compound; symmetry; system; measured; theory; remark; result
I4_1/amd ThCl4 (001) deposited on F-43m SiC (100); -; -; -; r2SCAN+rVV10; -; shortest nearest-neighbour distance across the interface 2.05 Å
ScRhCu2; I4/mmm; -; -; PET-OMat-S (machine-learned potential); -; "polycrystalline shear modulus in the Voigt-Reuss-Hill approximation 53.81 GPa; modulus of elasticity (Hill average) 142.3 GPa; C11 181.9 GPa; C12 125.4 GPa; C13 102.1 GPa; C33 178.2 GPa"
rhombohedral AgSbTe2; -; -; AgSbTe2 (rocksalt (B1), disordered Ag/Sb, Fm-3m): bulk modulus 45 GPa (powder, 300 K, high-pressure X-ray diffraction); DFT (PBEsol); -; bulk modulus K 61 GPa
tetragonal VAu5Ag2; I4/mmm; -; -; DFT (PBEsol); doubtful; "magnetocrystalline anisotropy per atom (positive favours an easy axis over an easy plane) 0.239 meV per atom; K_MCA (> 0 for an easy axis) 2.312 MJ/m³"
Ag2Ga2TeS3; C2; -; -; r2SCAN+rVV10; -; E_form -0.52 eV atom⁻¹
trigonal CaBeO2(01-11) slab; P3_121; -; -; r2SCAN meta-GGA; -; E_surf 1.42 J m-2
Ir2Rh2Cu; Cm; at 5 GPa; -; r2SCAN+SOC; -; mean atomic volume 13.3 A^3/atom
Ca4Nb2O9; P-1; -; -; r2SCAN meta-GGA; -; E(VB) − E(VB−1) 0.06 eV
monoclinic CuNiGe3O8; Cm; -; -; HSE06 hybrid DFT; -; "lattice parameter a 9.743 Å; lattice parameter b 5.658 Å; length of lattice vector c 4.917 Å; density 5.825 g/cm^3; mean distance to the closest neighbouring atom 1.882 Å; conventional-cell β 100.0 °"
triclinic La4Sc3AlO12; P-1; -; -; r2SCAN meta-GGA; -; net magnetic moment μ 0.00 Bohr magnetons per atom
TlScSe2; R-3m; -; -; HSE06 hybrid DFT; -; "calculated smallest direct band-gap energy E_g,dir 1.94 eV; calculated SOC-corrected band gap 0.88 eV; calculated minimum direct band gap with spin-orbit coupling 1.87 eV"
Mg5Pd6P; Cmmm; -; -; r2SCAN meta-GGA; -; "⟨V_Bader⟩(Mg) 5.5 Å^3; ⟨V_Bader⟩(Pd) 23.5 Å^3; ⟨V_Bader⟩(P) 15.8 Å^3"
V5W2Ir; I4/mmm; -; -; r2SCAN meta-GGA; metallic, and in good metals electrons carry most of the heat; "B/G 2.29; longitudinal sound velocity 5.79 km s⁻¹; shear sound velocity 3.04 km s⁻¹; Debye sound velocity v_D 3.40 km s⁻¹; Debye temperature θ_D 421 K; κ_L,min 1.1 W m⁻¹ K⁻¹"
tetragonal Ga4NPAs2; P-4m2; neutral arsenic antisite on the phosphorus site (As_P), 32-atom cell, μ_i = μ_i(pure element); -; r2SCAN meta-GGA; -; defect formation energy 0.25 eV
monoclinic SrMgP3O2N5; P2_1/c; sulfur substitutional on nitrogen (S_N), Wyckoff position 4e (0.01, 0.7, 0.8), at the chemical potential limit most favorable to the defect; -; r2SCAN with HSE06 band edges; -; "energy of formation for net charge +1 with the electron chemical potential at the VBM 0.13 eV; energy of formation for net charge 0 with the electron chemical potential at the VBM 4.17 eV; energy of formation for net charge -1 with the electron chemical potential at the VBM 7.86 eV"
Na2AgPaBr8; P2/m; -; -; r2SCAN+rVV10; -; "principal EFG component V_zz at the Pa site 4.21 ×10²¹ V/m²; Pa quadrupolar asymmetry parameter η_Q 0.54"